DFT results

1. Rb2ReCl6 [Fm-3m], neutral Cl vacancy, 36-atom cell: GGA-PBEsol (remark: not the ground state; doubtful: the moment doesn't fit the electron count, so bands are partly filled on this k-mesh) computed widest gap in the density of states around E$_F$ 0.601 eV, computed HOMO-LUMO energy gap ΔE$_{HL}$ 0.023 eV
2. MgCdS$_2$ [Pmmn], Se$_\text{S}$ defect (next to 4 Cd and 2 Mg), site fraction 1/16: HSE06 computed widest gap in the density of states around E$_F$ 2.092 eV, computed HOMO-LUMO energy gap ΔE$_{HL}$ 2.092 eV
3. Cs$_2$Li$_2$ThSe$_4$ [C2/m], Vac$_\text{Li}^{×}$ defect, 27-atom supercell: B3PW91 computed widest gap in the density of states around E$_F$ 2.472 eV, computed HOMO-LUMO energy gap ΔE$_{HL}$ 0.428 eV, net spin magnetic moment per cell 1 μB, largest on-site spin moment 0.277 μB
4. wurtzite GaP [P6$_3$mc], Bi$_\text{Ga}$ defect, 6.25% Bi substitution: HSE06 computed widest gap in the density of states around E$_F$ 1.196 eV, computed HOMO-LUMO energy gap ΔE$_{HL}$ 1.196 eV; vs experiment: GaP (wurtzite, P63mc): band gap = 2.13 eV (nanostructure, 4 K)
5. SrCaSn$_2$O$_6$ [Pmn2$_1$], N$_\text{O}$ defect (site 4 of 4), site fraction 1/24: HSEsol computed widest gap in the density of states around E$_F$ 2.304 eV, computed HOMO-LUMO energy gap ΔE$_{HL}$ 2.304 eV, net spin magnetic moment per cell 1 μB, largest on-site spin moment 0.742 μB
6. CaZnPH [P6$_3$mc], Vac$_\text{Zn}^{×}$ defect, 32-atom supercell: MS-PBEl computed widest gap in the density of states around E$_F$ 1.299 eV, computed HOMO-LUMO energy gap ΔE$_{HL}$ 0.000 eV
7. monoclinic Ba$_2$BiTaO$_6$: r2SCAN+D3(BJ) computed widest gap in the density of states around E$_F$ 2.811 eV, computed HOMO-LUMO energy gap ΔE$_{HL}$ 2.811 eV; vs experiment: Ba2BiTaO6 (R-3): band gap = 3.2 eV (film, 40 nm, optical absorption)
8. monoclinic La$_2$SiO$_5$, Lu$_\text{La}$ defect (8-fold site), site fraction 1/8: DD-RSH-CAM computed widest gap in the density of states around E$_F$ 7.732 eV, computed HOMO-LUMO energy gap ΔE$_{HL}$ 7.732 eV; vs experiment: La2SiO5 (P21/c): optical gap = 4.94 eV (undoped, indirect-allowed Tauc plot, diffuse reflectance)